Calculated properties

Calculations on rock-salt SrO (at 3 GPa) with PET-OMAD-S (machine-learned potential) yield an average linear CTE at 300 K of 12.34 10⁻⁶/K, a thermodynamic Grüneisen parameter γth at 300 K of 1.637, an isobaric heat capacity Cp at T = 300 K of 45.58 J/(mol K) and a 298.15 K entropy of 54.30 J/(mol K). Experiment gives SrO (Fm-3m) at ambient pressure a linear thermal expansion coefficient of 13.7 10⁻⁶/K, a heat capacity of 10.762 cal/(mol K) (298 K) and a standard entropy of 54.4 J/(mol K) (298 K). Experiment gives SrO (rock salt, Fm-3m) at ambient pressure a Grüneisen parameter of 1.694 (298 K, thermodynamic, from expansion, bulk modulus and heat capacity).

With r2SCAN, harmonic, at constant volume, we obtain for NaTm2AgTe4 [C2/m] (element: Ag) a constant-volume heat capacity at 298 K (r2SCAN, harmonic approximation) of 196.0 J/(mol K).

With PBEsol, we obtain for hexagonal close-packed Os (at 1.5 GPa) a 298.15 K entropy of 31.55 J/(mol K). As measured, Os (hcp, P63/mmc) at ambient pressure has a standard entropy of 32.6 J/(mol K) (298 K).

Calculations on NaCo2O4 [Pmmn, No. 59] (double counting: following, kelvin: 600) with PBEsol+DMFT at 600 K with no U on the anions, paramagnetic yield a paramagnetic DMFT band gap of 0.0 eV, a mass renormalisation factor within DMFT of 1.5, a Sommerfeld coefficient γ per formula unit from DMFT of 28.0 mJ/(mol K²), a max. long-lived local moment mz (DMFT, PM phase) of 0.3 Bohr magnetons and a largest single-axis instantaneous local moment from dynamical mean-field theory of 1.34 Bohr magnetons. When NaCo2O4 (P63/mmc) is measured, the Sommerfeld coefficient is 49.98 mJ/(mol K²) (approximate value).

With PBEsol, we obtain for ordered AuAl0.75Ga1.25 [P-43m, No. 215] an average linear CTE at 300 K of 13.53 10⁻⁶/K, a thermodynamic Grüneisen parameter γth at 300 K of 1.750, an isobaric heat capacity Cp at T = 300 K of 73.17 J/(mol K) and a 298.15 K entropy of 111.09 J/(mol K).

With PBEsol, we obtain for CSi7 [P3m1, No. 156] (remark: doubtful: differences from other cells or methods may come from unequal k-meshes, smearings or other settings) an average linear CTE at 300 K of -0.119 10⁻⁶/K, a thermodynamic Grüneisen parameter γth at 300 K of -0.019 and a 298.15 K entropy of 166.56 J/(mol K).

With PBEsol, harmonic, at constant volume, we obtain for AgBiSe2 [P-3m1, No. 164] a harmonic lattice specific heat at 298 K computed with the PBEsol functional of 98.0 J/(mol K).

Calculations on La2Be2O5 [C2/c, No. 15] with PBEsol, harmonic yield an ω_upper/ω_lower for the first phonon band gap (PBEsol, 1 if none) of 1, a PBEsol zero-point energy of 74.8 meV/atom and a phonon entropy at 298 K calculated with the PBEsol functional of 168.3 J/(mol K).

With PBEsol, we obtain for ordered In0.25Al0.75As [R3m, No. 160] a min. optical phonon freq. at Γ (imag. as negative) of 41.11 1/cm, an average linear CTE at 300 K of 4.413 10⁻⁶/K, a thermodynamic Grüneisen parameter γth at 300 K of 0.575, an isobaric heat capacity Cp at T = 300 K of 45.26 J/(mol K) and a 298.15 K entropy of 60.64 J/(mol K).

With PBEsol+DMFT at 600 K with a fixed double counting, we obtain for B2 TiNi [Pm-3m, No. 221] (double counting: fixed, kelvin: 600) a smaller of the magnetic-ion shares of the valence and conduction band edge states in DMFT, taken as 0 when no gap exists or a wide band sets it of 0.0 % and an electronic heat capacity coefficient by DMFT of 8.0 mJ/(mol K²).

Calculations on NiAs-type PtSb [P63/mmc] with PBEsol yield a min. optical phonon freq. at Γ (imag. as negative) of 53.16 1/cm, an average linear CTE at 300 K of 10.40 10⁻⁶/K, a linear thermal expansivity normal to the c-axis at 300 K of 13.00 10⁻⁶/K, a linear expansion coefficient α∥c at 300 K of 5.215 10⁻⁶/K, a thermodynamic Grüneisen parameter γth at 300 K of 2.228 and an isobaric heat capacity Cp at T = 300 K of 50.28 J/(mol K).

With r2SCAN, harmonic, we obtain for RaAcPt2 [P21/m, No. 11] a r2SCAN first phonon gap ω_top/ω_bottom (no gap = 1) of 1, a phonon zero-point energy computed with the r2SCAN functional of 12.4 meV/atom and a harmonic vibrational entropy at 298 K from r2SCAN of 219.2 J/(mol K).

Calculations on TbLuW2C3 [Cm, No. 8] with PBEsol, quasi-harmonic to first order, at constant pressure, with the electrons' part, if any yield a Cp at 300 K (PBEsol) of 138.6 J/(mol K).

With r2SCAN, harmonic, at constant volume, we obtain for ZrAs2 [P4/nmm, No. 129] a constant-volume heat capacity at 298 K (r2SCAN, harmonic approximation) of 70.8 J/(mol K).

Calculations on FeAsO4 [I41md, No. 109] with a learned potential, harmonic, at constant volume, on a structure that the potential relaxed and DFT didn't yield a MLIP harmonic CV(298 K) of 104.4 J/(mol K). When FeAsO4 (phase not stated) is measured, the heat capacity is 117.05 J/(mol K) (298 K).

With PBE, we obtain for CuY [Pm-3m] an average linear CTE at 300 K of 14.77 10⁻⁶/K, a thermodynamic Grüneisen parameter γth at 300 K of 1.585, an isobaric heat capacity Cp at T = 300 K of 50.68 J/(mol K) and a 298.15 K entropy of 87.48 J/(mol K).

Calculations on 4H-ZnS [P63mc] with PET-OMAD-S (machine-learned potential) yield a min. optical phonon freq. at Γ (imag. as negative) of 55.92 1/cm, an average linear CTE at 300 K of 6.777 10⁻⁶/K, a linear thermal expansivity normal to the c-axis at 300 K of 6.753 10⁻⁶/K, a linear expansion coefficient α∥c at 300 K of 6.825 10⁻⁶/K, a thermodynamic Grüneisen parameter γth at 300 K of 0.794 and an isobaric heat capacity Cp at T = 300 K of 45.24 J/(mol K). As measured, ZnS (hexagonal, P63mc) has a linear thermal expansion coefficient of 6.5 10⁻⁶/K (in the basal plane). As measured, ZnS (phase not stated) has a linear thermal expansion coefficient of 6.7 10⁻⁶/K and a Grüneisen parameter of 0.63 (298 K). As measured, ZnS (sphalerite, F-43m) has a heat capacity of 46 J/(mol K). As measured, ZnS (α (hexagonal), P63mc) has a linear thermal expansion coefficient of 4.59 10⁻⁶/K (single crystal, along c).

Calculations on LaAlGe [I41md, No. 109] (element: Ge) with PBEsol, harmonic, at constant volume yield a harmonic lattice specific heat at 298 K computed with the PBEsol functional of 69.6 J/(mol K).

With PET-MAD, anharmonic (SCPH), at 300 K, on a structure that the potential relaxed and DFT didn't, we obtain for Na2Li2Cu2Se3 [I4mm, No. 107] (temperature: 300) a volume at 300 K from SCPH with a machine-learned potential of 18.92 Å3/atom and a vibrational entropy at 300 K by SCPH in a learned potential of 319.5 J/(mol K).

With r2SCAN, harmonic, at constant volume, we obtain for La3YI2O12Cl2 [P21212] (element: I) a constant-volume heat capacity at 298 K (r2SCAN, harmonic approximation) of 392 J/(mol K).

Calculations on CsON3H2 [Pnma, No. 62] with a learned potential, harmonic, at constant volume, on a structure that the potential relaxed and DFT didn't yield a MLIP harmonic CV(298 K) of 108.5 J/(mol K).

With r2SCAN+rVV10, harmonic, at constant volume, we obtain for ordered Cs0.8K0.2Br [R-3m, No. 166] a constant-volume heat capacity at 298 K (r2SCAN, harmonic approximation) of 49.4 J/(mol K).

With PBEsol, we obtain for wurtzite InN [P63mc] (at 6 GPa) a min. optical phonon freq. at Γ (imag. as negative) of 79.75 1/cm, an average linear CTE at 300 K of 2.498 10⁻⁶/K, a linear thermal expansivity normal to the c-axis at 300 K of 2.571 10⁻⁶/K, a linear expansion coefficient α∥c at 300 K of 2.352 10⁻⁶/K, a thermodynamic Grüneisen parameter γth at 300 K of 0.568 and an isobaric heat capacity Cp at T = 300 K of 38.36 J/(mol K). Experimentally, InN (P63mc) at ambient pressure has a linear thermal expansion coefficient of 3.8 10⁻⁶/K (in the basal plane, 295 K) and a linear thermal expansion coefficient of 2.9 10⁻⁶/K (along c). Experimentally, InN (wurtzite, P63mc) at ambient pressure has a linear thermal expansion coefficient of 3.8 10⁻⁶/K (298 K) and a heat capacity of 41.2 J/(mol K) (300 K).

With PBEsol, quasi-harmonic to first order, at constant pressure, with the electrons' part, if any, we obtain for Sr4LaRh6P6 [Im-3m, No. 229] a Cp at 300 K (PBEsol) of 405 J/(mol K).

Calculations on Ni6GaGe [P-6m2] (double counting: fixed, kelvin: 600) with PBEsol+DMFT at 600 K with a fixed double counting yield a smaller of the magnetic-ion shares of the valence and conduction band edge states in DMFT, taken as 0 when no gap exists or a wide band sets it of 0.0 % and an electronic heat capacity coefficient by DMFT of 19.2 mJ/(mol K²).

Calculations on LiGaSe2 [I-42d] with PET-OMAD-S (machine-learned potential) yield a min. optical phonon freq. at Γ (imag. as negative) of 67.58 1/cm, an average linear CTE at 300 K of 10.34 10⁻⁶/K, a thermodynamic Grüneisen parameter γth at 300 K of 0.704, an isobaric heat capacity Cp at T = 300 K of 91.76 J/(mol K) and a 298.15 K entropy of 132.36 J/(mol K). Experiment gives LiGaSe2 (Pna21) a heat capacity of 96.2 J/(mol K) (295 K, calorimetry).

With PBEsol with the coupling to phonons, we obtain for Ti3GeC2 MAX phase a Sommerfeld coefficient of 5.82 mJ/(mol K²). In experiments on Ti3GeC2 (P63/mmc), the Sommerfeld coefficient is 6.42 mJ/(mol K²) (MAX phase, low-temperature heat capacity).

With PET-OMAD-S (machine-learned potential), we obtain for C15 YAl2 a min. optical phonon freq. at Γ (imag. as negative) of 146.7 1/cm, an average linear CTE at 300 K of 12.01 10⁻⁶/K, a thermodynamic Grüneisen parameter γth at 300 K of 1.386, an isobaric heat capacity Cp at T = 300 K of 70.17 J/(mol K) and a 298.15 K entropy of 87.63 J/(mol K).

Calculations on KIrTe2 [R-3m, No. 166] (element: Te) with r2SCAN+rVV10, harmonic yield a r2SCAN first phonon gap ω_top/ω_bottom (no gap = 1) of 1, a phonon zero-point energy computed with the r2SCAN functional of 23.9 meV/atom, a harmonic vibrational entropy at 298 K from r2SCAN of 157.2 J/(mol K), a mean vibration frequency of tellurium atoms with the r²SCAN meta-GGA of 135 1/cm, a tellurium mean force constant ⟨F⟩ calculated with r2SCAN of 150 N/m and a r2SCAN rms vibrational amplitude of Te per Cartesian direction at 0 K of 0.0349 angstrom.

With PBEsol, we obtain for rhombohedral Al4C3 (at 15 GPa) a 298.15 K entropy of 79.10 J/(mol K). In experiments on Al4C3 (trigonal, R-3m) at ambient pressure, the standard entropy is 89 J/(mol K) (298.15 K).

Calculations on CaTiN2 [Pmmn, No. 59] with a learned potential, harmonic, at constant volume, on a structure that the potential relaxed and DFT didn't yield a MLIP harmonic CV(298 K) of 74.8 J/(mol K).

With PET-OMAD-S (machine-learned potential), we obtain for Al2NP [P3m1, No. 156] a 298.15 K entropy of 70.68 J/(mol K).